* ZrTi3Ni12 (space group P4/mmm): r²SCAN real part ε1 of the complex permittivity for 633 nm light 0.05, absorptive part ε2 of the complex permittivity for 633 nm light 58
* Co5Cr (space group P-62m, hexagonal): r²SCAN (remark: doubtful) minimum optical phonon frequency ω_min at the Γ point (imaginary modes negative) 175.3 1/cm
* B20 RuGe (space group P213), -3% uniaxial strain along [001]: SOGGA (remark: without LO-TO splitting) maximum zone-center phonon frequency (no LO-TO splitting) 312 1/cm
* Pu2AgNa3Se6 (space group C2/m, monoclinic): r²SCAN+rVV10 electron effective mass 13.00 mₑ
* chalcopyrite AgAlS2 (space group I-42d), +2.4% biaxial strain in the (110) plane, other dimensions held: PET-OMat-S (machine-learned potential) minimum optical phonon frequency ω_min at the Γ point (imaginary modes negative) 36.97 1/cm
* Al(100)/Nb4N5(100), fit 2: r²SCAN+rVV10 ideal work of separation 1.94 J/m^2, minimum atom–atom distance between film and substrate 1.85 angstrom, ΔΦ (film relative to the substrate) -0.121 eV
* Zn2KBO3Cl2 (space group R32, rhombohedral): HSE06 calculated band gap 5.52 eV; vs experimental value: optical gap 6.39 eV (UV absorption)
* InGaZnO4 (space group P2/m), Ca migration by the interstitial mechanism, ordered crystalline, charge +2: HSE06 migration energy barrier along the [0 1 0] direction 1.44 eV
* AuPtCa (space group Imma, orthorhombic): r²SCAN resistivity–mean free path product along the worst axis 24.1 ×10⁻¹⁶ Ω m²
* LiTl2TiCl6 (space group C2/m): r²SCAN+U+rVV10 electron density-of-states effective mass 6.2 mₑ, NC (300 K) 3.9e+20 per cm³, energy of the next same-spin conduction band above the lowest conduction band 0.03 eV, hole mass 23 mₑ, hole DOS effective mass 12 mₑ, valence band effective density of states Nv at 300 K 1.1e+21 per cm³
* Nb2TiC2(01-15) surface (space group R-3m, rhombohedral): GGA-PBEsol E_vac − EF 4.30 eV
* Ag2BaSiS2Te2(100) surface (space group C2, monoclinic), 17.8 Å thick layer: r²SCAN-L (remark: doubtful: the cells may differ in a second way, such as a distortion that only some of them made, so their differences needn't come from the stated change) conduction band minimum below the vacuum level 3.86 eV
* MgGd3O (space group Pm-3m): LDA+U+SOC (remark: not the ground state) electronic density of states near the Fermi level (within about 0.2 eV) 0.747 states/eV per atom, max. atomic spin moment ms 6.960 μ_B, maximum absolute site-resolved orbital moment m_orb 0.003 μ_B
* TiNbSn (space group Cmcm), (001) surface, ending in TiNbSn over TiNbSn: r²SCAN E_vac − EF 4.26 eV
* Zn3HgSe4 (space group Pmn21, orthorhombic): r²SCAN+rVV10 Hg phonon band center 63 1/cm, Zn phonon band center 146 1/cm, Se phonon band center 159 1/cm
* film of Rh(111) on Sr-ended SrVO3(001): r²SCAN+rVV10 (remark: this method failed its lab check) ideal work of separation 1.39 J/m^2, W_adh (upper limit 2 × metal surface energy) 1.39 J/m^2, contact angle 119 degrees